hexagonal MnCoGe (space group P63/mmc), +3% uniaxial strain along [11-20] by r²SCAN → density of states within about 0.2 eV of the Fermi level 0.386 states/eV per atom, spin polarisation near the Fermi level 0.98 %, largest spin moment on one atom 3.676 μB, energy relative to the unstrained cell 7.259 meV/atom, uniaxial stress, positive in tension 6.200 GPa; vs expt.: MnCoGe (hexagonal Ni2In-type, P63/mmc): ordered moment 2.4 μB (for Mn, NMR)